Calculated properties

[DFT (r2SCAN)] Mg14HfZn in P-6m2, hexagonal: perceptual lightness L* = 91, a* (CIELAB colour) = 1, yellowness (b*) = 0.00, CIELAB chroma = 1
[DFT (r2SCAN)] Cd6SnO8 in Fm-3m: max. principal κL (300 K, BTE, r2SCAN) = 4.28 W m⁻¹ K⁻¹
[DFT (r2SCAN)] YIrAl4 in Cmcm: average QTAIM charge of Y = 1.59 e, average QTAIM charge of Ir = -4.64 e, average QTAIM charge of Al = 0.76 e
[DFT (r2SCAN)] Ba2ZnN2 in I4/mmm, tetragonal: calculated energy band gap = 0.7 eV
[DFT (r2SCAN)] ScFe6Ge4 in R-3m, (01-12) surface, ending in Ge over 2 Fe: local moment on the iron atoms nearest the surface = 2.86 μB
[DFT (r2SCAN)] MgAg9In2 in P4/mmm, tetragonal: average QTAIM charge of Mg = 1.57 e, average QTAIM charge of Ag = -0.27 e, average QTAIM charge of In = 0.43 e
[DFT (r2SCAN)] Mg4Zn3In in P4/mmm, tetragonal: shortest Mg–Zn distance = 2.84 Å, shortest Mg–In distance = 2.97 Å
[PET-OMat-S (machine-learned potential)] A-type Gd2O3, -1.6% equibiaxial strain in (11-20): cell volume per atom = 14 Å³/atom; vs experiment: unstrained Gd2O3 (Ia-3): volume = 15.70 Å³/atom (diffraction)
[DFT (r2SCAN)] RbScPb in P4/nmm, tetragonal: hole effective mass mh* in the (001) plane = 2.1 m_e, mh* (∥ c) = 2.8 m_e
[DFT (r2SCAN)] ScMgIr2Ga2 in P-3m1, trigonal: principal EFG component Vzz at the Sc site = -0.62 ×10²¹ V/m², EFG asymmetry parameter η at the Sc site = 0.00, magnitude of CQ(Sc) = 3.28 MHz, highest-frequency Sc NQR line = 0.702 MHz, principal EFG component Vzz at the Mg site = 1.33 ×10²¹ V/m², EFG asymmetry parameter η at the Mg site = 0.00
[hybrid DFT (HSE06)] Ca4N2HI in R-3m: calculated lowest direct band-gap energy E_dir = 3.285 eV, mh* (harmonic average over directions) = 0.562 m_e, polycrystalline shear modulus in the Voigt-Reuss-Hill approximation = 37.21 GPa, VRH Young's modulus = 90.72 GPa, elastic stiffness coefficient c11 = 131.2 GPa, elastic stiffness coefficient c12 = 36.27 GPa
[SevenNet-l3i5 (machine-learned potential)] LaScIn2O6 in R-3, rhombohedral, cell parameters taken from LaAlIn2O6 (remark: without LO-TO splitting): ω_max(Γ) = 621 cm-1